orthorhombic Si₃GeO₈ (Immm, no. 71) by rigid-ion Morse (force field) -> mean atomic volume 8.6 Å³ per atom
Cs2RbCl3 (P-3m1) by PBEsol -> mean atomic volume 32.4 Å³ per atom
trigonal Ga₂PSb (P3m1, no. 156) by PBE -> mean atomic volume 25.3 Å³ per atom
orthorhombic lithium cobalt fluoride (LiCoF₄) (Cmmm, no. 65) by HSE06 -> mean atomic volume 10.7 Å³ per atom; vs experiment: LiCoF4 (P21/c): volume = 10.65 Å³/atom (diffraction)
cubic cobalt monogermanide (CoGe) (Pm-3m, no. 221) by r2SCAN -> mean atomic volume 12.2 Å³ per atom
C15 ScIr₂ (Fd-3m, no. 227) by r2SCAN -> mean atomic volume 16.6 Å³ per atom; vs experiment: volume = 16.53 Å³/atom (diffraction)
zinc-blende aluminum monophosphide, +2.4% biaxial strain in the (001) plane by PBE+D3 -> mean atomic volume 21.1 Å³ per atom
hexagonal HoRhSn intermetallic (P-62m, no. 189) by PBE -> mean atomic volume 21.0 Å³ per atom; vs experiment: volume = 20.66 Å³/atom (diffraction)
trigonal BeZnSeTe (P3m1, no. 156), +1.5% biaxial strain in the (0001) plane by PET-MAD-S 1.6 (machine-learned potential) -> mean atomic volume 23.3 Å³ per atom
orthorhombic Swarts reagent (SbF₃) (Pnma, no. 62) by rev-vdW-DF2 -> mean atomic volume 16.4 Å³ per atom; vs experiment: SbF3 (Ama2): volume = 16.76 Å³/atom (diffraction)
tetragonal gallium aluminum nitride (GaAlN₂) (P4/mmm, no. 123), -1% uniaxial strain along [001] by LDA -> mean atomic volume 8.8 Å³ per atom
V (Im-3m) by PBEsol -> mean atomic volume 13.0 Å³ per atom; vs experiment: volume = 13.88 Å³/atom (diffraction)
TiOF (Cmmm) by r²SCAN+rVV10 -> mean atomic volume 11.4 Å³ per atom
cubic GdPt₄In intermetallic (F-43m, no. 216) by PBE -> mean atomic volume 18.8 Å³ per atom
trigonal manganese chromium oxide (MnCr₂O₆) (P-31m, no. 162) by r²SCAN+U -> mean atomic volume 9.3 Å³ per atom
Dion–Jacobson layered perovskite RbBiNb₂O₇ by HSE06 -> mean atomic volume 15.2 Å³ per atom
Li2MgSiS4 (Pc) by r2SCAN -> mean atomic volume 20.3 Å³ per atom
beta-carborundum by r2SCAN -> mean atomic volume 10.4 Å³ per atom; vs experiment: volume = 10.35 Å³/atom (diffraction)
zinc-blende GaSb (F-43m), at 8 GPa by r²SCAN+D4 -> mean atomic volume 25.5 Å³ per atom
Sc2Te2ICl (P21/m) by r²SCAN+D4 -> mean atomic volume 32.1 Å³ per atom
cubic Cu₄Br₃Cl (P-43m, no. 215) by PBEsol -> mean atomic volume 21.0 Å³ per atom
tetragonal radium osmium boride (RaOs₂B₂) (I4/mmm, no. 139) by r²SCAN+rVV10 -> mean atomic volume 18.9 Å³ per atom
orthorhombic TmPS (Pnma, no. 62) by r2SCAN -> mean atomic volume 19.0 Å³ per atom
tetragonal LiMg₃S₃Cl (P4/mmm, no. 123) by r2SCAN -> mean atomic volume 17.5 Å³ per atom